Simulation summary

GGA-PBEsol gives trigonal La2Al2Pb3Ge (P3m1, #156) (+1.6% uniaxial strain along [11-20]) a cell volume per atom of 28 Å3/atom. r²SCAN gives rhombohedral Re (rhenium) (R-3c, #167) a cell volume per atom of 15 Å3/atom. As measured, Re (P63/mmc) has a volume of 14.71 Å³/atom (diffraction).